DFT results

## mitrofanovite Pt₃Te₄, Pt-site Nb (next to 6 Te), 1 out of 12
DFT-r2SCAN results
electronic DOS in a window of about ±0.4 eV centered on the Fermi energy: 0.389 states/eV per atom

## CsCl-type InPd
HSE06+D3 results
Debye temperature: 272 K

## CaGa₂Se₄ (calcium gallium selenide) (Fddd), Se-site N, Wyck. 32h, x/a = 0.0, y/b = 0.09, z/c = 0.25, allowed chemical potentials that minimize the defect's E_f
r2SCAN with HSE06 band edges results
remark: further charges may be stable
defect formation energy at mid-gap: 2.16 eV

## NaCaCeBr6 (P-31c)
r2SCAN+U results
density of states effective mass for electrons: 35 m0
N_C (300 K): 5.3e+21 per cm³
energy offset of the next same-spin conduction band: 0.00 eV
absolute energy difference between the majority- and minority-spin conduction band edges: 0.83 eV
density of states effective mass of holes: 25 m0
effective density of states for holes at T = 300 K: 3.1e+21 per cm³

## R-3m RbLuO2(0001) on R3m InSe(0001)
r2SCAN+rVV10 with HSE06 band edges results
hole barrier from the film into the substrate: 0.68 eV
electron barrier from the substrate into the film: 4.72 eV

## Ca₂Ag₂Au₁₅ intermetallic (R-3m)
DFT-r2SCAN results
total DOS at the Fermi energy calculated with SOC: 0.25 per eV per atom

## Cu₂RbCsSSe (Amm2)
DFT-HSE06 results
unit cell dimension a: 5.184 Å
length of lattice vector b: 5.307 Å
lattice constant c: 15.06 Å
calculated density: 3.658 g/cm^3
average nearest-neighbor distance: 2.625 Å

## HgPaCl₄ (mercury protactinium chloride) (Imma)
r2SCAN+rVV10 shifted to the HSE06 gap results
refractive index along the a axis at 589 nm: 1.91
refractive index at 589 nm for light polarized along b: 1.94
c-axis refractive index at 589 nm: 1.87

## Pd₂Ga₃ intermetallic (P6₃/mmc), in the unit cell of Pd₂Sn₃
DFT-r2SCAN results
average nearest-neighbor distance: 2.725 Å
d_avg (Ga site to first-shell neighbours): 3.007 Å

## Ni₂Mn₃WP₆O₂₄ (P1)
r2SCAN+U shifted to the HSE06 gap results
589 nm refractive index along an indicatrix axis inclined at 33° to b: 1.92
refractive index at 589 nm in a direction 24° from the a axis: 1.99
index of refraction at 589 nm for light polarized 42° from the c-axis: 2.00

## PdCs₂I₂Br₄ (I4/mmm), temp. 300 K
r2SCAN+rVV10 results
frequency below which phonons contribute 50% of κ_L: 27 cm⁻¹
frequency below which phonons contribute 90% of κ_L: 55 cm⁻¹

## Y2ErZn6Al6 (Fmmm)
HISS results
calculated bandgap: 0.00 eV

## La₃MnSi₂ (lanthanum manganese silicide) (Pnma)
DFT-r2SCAN results
magnetization M: 0.36 μB per atom

## FePd₁₂Pt₃ intermetallic (P4/mmm)
r2SCAN + SOC results
spin magnetisation: 0.40 T

## HgBeS2 (I-42d)
DFT-r2SCAN results
shear modulus: 35 GPa
elastic modulus (E): 91 GPa

## fluorite-type PtAl2 (Fm-3m)
DFT-r2SCAN results
averaged Pt self-IFC: 167 N/m
averaged Al self-IFC: 113 N/m

## Hf2ZnAl (Amm2)
DFT-r2SCAN results
mean Bader charge on hafnium atoms: 0.95 e
mean Bader charge on zinc atoms: -1.50 e
mean Bader charge on aluminum atoms: -0.40 e

## WMnAl2 (P4mm)
DFT-r2SCAN results
shear modulus: 131 GPa
elastic modulus (E): 321 GPa
negative ratio of transverse to axial strain: 0.22
calculated density: 8.94 g/cm^3
inverse volume compressibility: 193 GPa
A_U: 0.92

## TiAgAl₂ intermetallic (P4/mmm)
MS2 results
remark: doubtful: it includes the strain energy of another functional's geometry
formation energy: -0.30 eV/atom

## LiAlGe (lithium aluminum germanide) (F-43m)
HSE06 + SOC results
electrical conductivity per relaxation time σ/τ of the undoped material at 300 K: 0.0025 ×10¹⁸ per Ω m s
electrical conductivity per relaxation time σ/τ of the undoped material at 600 K: 0.23 ×10¹⁸ per Ω m s
electrical conductivity per relaxation time σ/τ of the undoped material at 900 K: 1.3 ×10¹⁸ per Ω m s

## Li₃TlCl₆ (lithium thallium chloride) (R3)
DFT-r2SCAN results
mean Bader charge on lithium atoms: 0.92 e
mean Bader charge on thallium atoms: 1.41 e
mean Bader charge on chlorine atoms: -0.69 e

## ScMnNi intermetallic (Imma)
DFT-r2SCAN results
elastic stiffness C11: 193 GPa
elastic stiffness C12: 35.2 GPa
elastic stiffness C13: 91.2 GPa
elastic stiffness C22: 230 GPa
elastic stiffness C23: 72.2 GPa
elastic stiffness C33: 177 GPa

## SrCaPt₁₀ intermetallic (Pmmm)
DFT-r2SCAN results
remark: metallic, and in good metals electrons carry most of the heat
B/G: 2.36
P-wave velocity V_P: 4.25 km s⁻¹
shear-wave speed c_s: 2.21 km s⁻¹
average sound velocity: 2.48 km s⁻¹
Debye temperature: 279 K
minimum lattice thermal conductivity κ_min: 0.69 W m⁻¹ K⁻¹

## Ca4Ga3Ge (Pmm2)
DFT-r2SCAN results
interband imaginary permittivity ε″ at 3 eV: 11
interband imaginary permittivity ε″ at 5 eV: 6.1

## Rb₅(HF₂)F₄·2H₂O (Pccn)
DFT-r2SCAN results
hole effective mass along the c axis: 24 m0

## cubic TaKO₃, temperature: 300
DFT-HSE06 results
BTE-predicted c-direction phonon thermal conductivity κ_ph at 300 K in HSE06: 6.57 W m⁻¹ K⁻¹
observed: thermal conductivity = 13.1 W/(m K) (300 K)

## CsSrN₉ (C2/c)
DFT-r2SCAN results
1D u_rms(Cs) at 298 K: 0.160 Å
1D u_rms(Sr) at 298 K: 0.107 Å
1D u_rms(N) at 298 K: 0.144 Å

## SrC2N2Se2 (C2/c), on the lattice of CaC2N2Se2
DD-RSH-CAM results
calculated bandgap: 5.34 eV

## Pm-3m TiIr3(110) on F-43m ThNiSn(110)
r2SCAN+rVV10 results
minimum atom–atom distance between film and substrate: 2.51 Å
interface dipole potential step ΔV: 1.22 eV

## BaIrIn₄ intermetallic (Pmma)
HISS results
calculated bandgap: 0.00 eV

## (Hf₀.₅₅Si₀.₄₅)O₂ glass
DFT-r2SCAN results
remark: a learned potential made the glass
static k value: 9.878

## SrLa2MgN (P4/mmm)
r2SCAN+rVV10 results
DOS at E_F: 1.03 per eV per atom